Simulation summary

When a two-dimensional crystal of PbSe (lead selenide) (double layer, interlayer rotation 180°, Pb–Pb eclipsed across the interface) is calculated with HSE06, the calculated minimum vertical band gap is 0.906 eV.

When hexagonal Mo2Si2N5 in P63/mmc, no. 194 is calculated with r2SCAN, the ρ is 5.66 g/cc, the cohesive energy Ec is 5.89 eV/atom and the DOS at EF is 0.12 per eV per atom.

We ran r2SCAN on B2 LiMg in Pm-3m, no. 221 and found that its mean atomic volume is 20.2 Å^3/atom.

When trigonal Ir-Rh-Pt compound IrRhPt2 in P3m1, no. 156 (cell parameters taken from IrRhAl2) is calculated with PBEsol, the calculated energy band gap is 0.00 eV.

When the (331) face of cubic Ca-Y-Pd compound CaYPd2 in Fm-3m, no. 225 is calculated with PBE, the surface energy per unit area is 0.90 J/m².

When Ca3Cu2Be2As4 in P-3m1 (temperature: 300) is calculated with Boltzmann equation in PET-MAD, on a structure that the potential relaxed and DFT didn't, the isotropic average of the lattice thermal conductivity κl at 300 K from MLP-based BTE calculations is 5.29 W/m·K, the κph at 300 K along the most thermally conductive direction, from the BTE using a machine learning potential (MLP) is 6.57 W/m·K, the smallest eigenvalue of κ_lat (ML potential, phonon BTE, T = 300 K) is 2.74 W/m·K, the max-to-min anisotropy ratio of the phonon thermal conductivity at 300 K from BTE calculations with a machine-learned force field is 2.40, the κL,avg (300 K, isotopically pure, BTE, MLIP) is 5.35 W/m·K and the avg. phonon linewidth/frequency (300 K, BTE, ML potential) is 1.5 %.

We ran r2SCAN on orthorhombic LiOsB (lithium osmium boride) in Fdd2, no. 43 (spin-paired calculation) and found that its formation energy per atom is -0.20 eV/atom.

When orthorhombic VCl2 (vanadium chloride) in Pmmn, no. 59 is calculated with r2SCAN+U, the max. atomic moment is 2.41 Bohr magnetons, the saturation magnetization is 0.00 T and the energy gain of the FM state over the most stable alternative spin configuration is -70 meV per magnetic atom.

We ran r2SCAN on tetragonal SrGe4 (strontium germanide) in I4/mmm, no. 139 (remark: doubtful) and found that its mean density of states in a window of roughly ±0.2 eV centred on EF is 0.353 states/eV per atom.

When tetragonal Au4SiO4 in P42/nmc, no. 137 is calculated with r2SCAN, the ρ is 8.56 g/cc, the signed distance to the hull of all other phases (positive above) is 220 meV/atom and the cohesive energy Ec is 4.14 eV/atom.

We ran MACE-MPA-0 (machine-learned potential) on tetragonal Zr-Ir compound Zr2Ir in I4/mcm, no. 140 and found that its formation energy per atom is -0.66 eV/atom.

When NbBC in Cmcm is calculated with r2SCAN, the mean atomic volume is 9.5 Å^3/atom.

We ran r2SCAN on InGaPAs in R3m (+1.5% uniaxial strain along [0001], other dimensions held) and found that its lowest zone-center optical phonon frequency (negative if imaginary) is 65.54 cm⁻¹.

When trigonal Sc2CBr2 in P-3m1, no. 164 is calculated with r2SCAN+rVV10, the mean atomic volume is 19.9 Å^3/atom.

When Na3Ga5S6 in C2/m is calculated with r2SCAN, the ρ is 3.36 g/cc, the signed distance to the hull of all other phases (positive above) is 62 meV/atom and the cohesive energy Ec is 3.44 eV/atom.

We ran r2SCAN on cubic Li2CuP (lithium copper phosphide) in F-43m, no. 216 and found that its net spin moment is 0.00 Bohr magnetons per atom.

We ran SevenNet-0+D3(BJ) (machine-learned potential) on orthorhombic ordered Sn0.5Si0.5O2 in Pmmm, no. 47 and found that its formation energy per atom is -2.04 eV/atom.

We ran r2SCAN+U on tetragonal ordered Na0.25Li0.75F in I4/mmm, no. 139 and found that its net spin moment is 0.00 Bohr magnetons per atom.

We ran r2SCAN, of the electrons alone on HgBr in I4/mmm and found that its real part of the refractive index is 2.412 and its birefringence is 0.742. In experiments on HgBr (I4/mmm), the refractive index is 2.12 (at 632.8 nm, in the basal plane).

When monoclinic AlNbO4 in C2/m, no. 12 is calculated with r2SCAN, the maximum phonon frequency ω_max at the Gamma point (no NAC) is 934 cm⁻¹, the phonon frequency ω of the strongest Raman-active mode with 120 < ω < 400 cm⁻¹ is 125 cm⁻¹, the scattering efficiency S of the strongest band at Raman shifts from 120 to 400 cm⁻¹ is 61.7 10⁻⁹ per cm and steradian, the differential Raman cross-section per unit volume summed over all non-LO lines between 120 and 400 cm⁻¹ is 246.9 10⁻⁹ per cm and steradian and the area of the most intense Raman band in the 120–400 cm⁻¹ range as a percentage of the full-spectrum area is 6 %.

When orthorhombic KAlSiTe4 in I222, no. 23 is calculated with r2SCAN+rVV10, the ρ is 4.07 g/cc, the signed distance to the hull of all other phases (positive above) is -14 meV/atom and the cohesive energy Ec is 3.38 eV/atom.

When HfVNbN3 in I4mm is calculated with PBEsol (remark: without LO-TO splitting), the top zone-centre optical mode is 703 cm⁻¹.

We ran PBE+D3(BJ) on B1 BaS (biaxial ε∥ = +1%, (001) plane) and found that its harmonic average of the effective mass of holes over crystal directions is 0.561 m_0, its strain energy per atom is 1.955 meV/atom and its mean in-plane stress σ∥ (positive = tensile) is 1.067 GPa.

When triclinic PNH2Br3 in P1, no. 1 is calculated with r2SCAN, the calculated energy band gap is 2.42 eV.

We ran PBEsol, Reuss's bound at 300 K on rhombohedral Zr7B10N2 in R-3m, no. 166 and found that its PBEsol Reuss bulk modulus KR at 300 K is 245.4 GPa.

We ran r2SCAN on orthorhombic Gd2Pt6Cu2B (gadolinium platinum copper boride) in Amm2, no. 38 and found that its formation energy per atom is -0.80 eV/atom.

When LaAuGe in P63mc (-0.8% uniaxial strain along [0001]) is calculated with r2SCAN, the mean atomic volume is 23.8 Å^3/atom. When unstrained LaAuGe (P63mc) is measured, the volume is 23.45 Å³/atom (diffraction).

We ran r2SCAN on cubic Ta-W compound TaW3 in Pm-3m, no. 221 (cell parameters taken from TaCo3) and found that its mean density of states in a window of roughly ±0.2 eV centred on EF is 0.938 states/eV per atom and its Fermi velocity averaged over the Fermi surface is 5.165 10⁵ m/s.

When hexagonal CrNiP (chromium nickel phosphide) in P-62m, no. 189 is calculated with r2SCAN, the max. atomic moment is 2.88 Bohr magnetons, the saturation magnetization is 0.99 T, the absolute value of the spin polarization at EF is 50 % and the energy gain of the FM state over the most stable alternative spin configuration is 59 meV per magnetic atom. In the lab, CrNiP (Pnma) shows a net moment of 0.272 μB/atom (with 9.7% by weight of a second CrNiP phase, at 4.2 K, from an Arrott plot of magnetisation, on a polycrystal).

We ran PBEsol on tetragonal Ir-Cu-Al compound IrCuAl2 in P4/mmm, no. 123 and found that its lowest zone-center optical phonon frequency (negative if imaginary) is 55.10 cm⁻¹.

We ran PBEsol on rock-salt SnTe in Fm-3m, no. 225 (at 3 gigapascals) (remark: without LO-TO splitting) and found that its top zone-centre optical mode is 60 cm⁻¹. As measured, SnTe (rock salt, Fm-3m) at ambient pressure has a zone-centre TO phonon of 25.8 cm⁻¹ (4 K).

We ran SCAN on rhombohedral MgGeS3 in R-3, no. 148 and found that its calculated energy band gap is 1.15 eV.